NiAl [R-3m, #166] by r2SCAN+rVV10 -> average volume per atom 12.1 Å³ per atom; vs expt.: NiAl (Pm-3m): volume = 11.96 Å³/atom (diffraction)
In4ZnP4Te [R3m, #160] by r2SCAN -> average volume per atom 26.3 Å³ per atom
Sc6RuP2 [P-62m] by PET-OMat-S (machine-learned potential) -> average volume per atom 19.3 Å³ per atom
ZnWO4 [P2/c] by r2SCAN+D3 -> average volume per atom 10.8 Å³ per atom; vs expt.: volume = 11.03 Å³/atom (diffraction)
AlGaNi2Fe2Mn2 [P-4m2, #115] by r2SCAN -> average volume per atom 12.0 Å³ per atom
PtPdFe2Te8 [C2/m, #12], +2% biaxial strain in the (001) plane by PET-OMat-S (machine-learned potential) -> average volume per atom 25.1 Å³ per atom
Cs3Ce2NpTe6 [C2/m] by r2SCAN+rVV10 -> average volume per atom 41.8 Å³ per atom
Hf2ZrC3 [Pnma] by r2SCAN -> average volume per atom 12.7 Å³ per atom